DFT results

We ran r2SCAN on BaPd2Cd2 in I4/mmm, tetragonal and found that its density is 7.94 g/cm³, its cohesive energy is 2.98 eV/atom and its states at Fermi level is 0.34 per eV per atom.
In the lab, unstrained VMoO5 (P4/n) shows an ordered moment of 0.41 μB (for V, 2 K, neutron powder diffraction). We ran r2SCAN on vanadyl molybdate in P4/n, tetragonal (+2.4% shear strain between [001] and [110]) and found that its largest spin moment on one atom is 0.967 μB, its energy relative to the unstrained cell is 0.685 meV/atom and its shear stress is 0.681 GPa.